{"formula": "Sr3TeS2", "sg": "P-3m1", "case": "300 K", "xc": "r²SCAN+rVV10", "phonon frequency below which 50% of the heat is carried [cm^-1]": 56, "phonon frequency below which 90% of the heat is carried [cm^-1]": 117}
{"formula": "amorphous Zn0.46In0.26Zr0.15Ga0.13O1.345", "xc": "r²SCAN+rVV10", "remark": "a learned potential made the glass", "harmonic specific heat at 100 K [J/g·K]": 0.201, "harmonic specific heat at 150 K [J/g·K]": 0.291, "harmonic specific heat at 200 K [J/g·K]": 0.359, "harmonic specific heat at 250 K [J/g·K]": 0.408, "harmonic specific heat at 300 K [J/g·K]": 0.443, "harmonic specific heat at 400 K [J/g·K]": 0.487}
{"formula": "Zn2SeTe", "sg": "I-42d", "xc": "r2SCAN meta-GGA", "a-axis length [Å]": 5.890, "lattice parameter c [Å]": 11.77, "ρ [g/cm3]": 5.487, "nearest-neighbor distance averaged over all atoms [Å]": 2.512, "mean bond length at the Zn site for 4-fold coordination [Å]": 2.552}
{"formula": "Sr3Ni4Zn2", "sg": "C2/m", "xc": "r2SCAN meta-GGA", "⟨V_Bader⟩(Sr) [Å³]": 20.5, "⟨V_Bader⟩(Ni) [Å³]": 20.6, "⟨V_Bader⟩(Zn) [Å³]": 20.3}
{"formula": "Y5Mg13Cu5", "sg": "Cmcm", "xc": "r2SCAN meta-GGA", "remark": "metallic, and in good metals electrons carry most of the heat", "ratio of bulk modulus to shear modulus": 2.15, "longitudinal sound velocity vL [km s⁻¹]": 4.89, "shear-wave speed cs [km s⁻¹]": 2.62, "average speed of sound [km s⁻¹]": 2.92, "Debye temp. [K]": 312, "κL,min [W m⁻¹ K⁻¹]": 0.72}
{"formula": "KCrF6", "sg": "R-3", "xc": "r²SCAN+U", "magnetic moment at the Cr site [μ_B]": 0.87}
{"formula": "SnMo5O8", "sg": "P21/c", "xc": "r²SCAN+U", "hole effective mass at 19° from [101] [m0]": 5.2, "hole effective mass at 4° from [10−1] [m0]": 10, "mh* (∥ b) [m0]": 17}
{"formula": "Sc5Pb3", "sg": "P63/mcm", "xc": "revTPSS", "volume per atom [Å³ per atom]": 24, "observed": "volume 23.90 Å³/atom (diffraction)"}
{"formula": "cubic AcH2(110)/orthorhombic Zn2SnO4(010) [spinel (110)] junction", "xc": "r²SCAN+rVV10", "remark": "this method failed a lab check: work of separation", "ideal work of separation [J/m^2]": 3.23}
{"formula": "Fm-3m LaSb(100) on Fm-3m CaF2(111)", "xc": "r²SCAN+rVV10", "shortest distance across the interface [Å]": 2.48, "interface dipole potential [eV]": 0.85}
{"formula": "Fe2TaSn", "sg": "Fm-3m", "xc": "r2SCAN meta-GGA", "logarithmic volume derivative of the magnetic moment": 2.10, "K [GPa]": 167}
{"formula": "Ca4GeN4", "sg": "P21/c", "case": "interstitial Ge", "xc": "r²SCAN with HSE06 band edges", "remark": "further charges may be stable", "zero-phonon line for hole capture in charge state 0 [eV]": 1.36, "Franck-Condon shift dFC for capture of a hole by a center of charge 0 [eV]": 0.57, "average phonon energy ⟨ħω⟩ for hole trapping at a defect of charge 0 [meV]": 43, "classical NMP hole-capture barrier (initial charge state 0) [eV]": 0.28, "vertical emission energy for radiative hole capture by the 0 state [eV]": 0.79, "PL band width W(300 K) for hole capture by the 0 state [eV]": 0.45}
{"formula": "VS3", "sg": "P21/m", "case": "300 K", "xc": "r²SCAN+rVV10", "force from third-order IFCs as % of that from second-order IFCs at classical thermal displacements": 17, "percentage contribution of four-phonon processes to the scattering of heat-carrying phonons": 13, "Wigner coherence term as a percentage of total κL": 2}
{"formula": "Nd2HgO4", "sg": "C2/m", "xc": "r2SCAN meta-GGA", "Fröhlich coupling constant α for electrons": 2.54, "electron-polaron binding energy Eb [meV]": 153, "polaron effective mass m*p (electron) [m0]": 2.0, "mean longitudinal optical phonon energy [meV]": 58}
{"formula": "ZrSi0.5Ge1.5", "sg": "Cmcm", "case": "configurationally random alloy", "xc": "r2SCAN meta-GGA", "formation energy [eV atom⁻¹]": -0.6}
{"formula": "FrAgCl2", "sg": "Cmcm", "xc": "r²SCAN + SOC", "valence-band spin splitting [meV]": 0.00, "k-linear spin-splitting coefficient of the valence band [eV Å]": 0.00, "spin splitting of the conduction band [meV]": 0.00, "spin-splitting coefficient αCB [eV Å]": 0.00}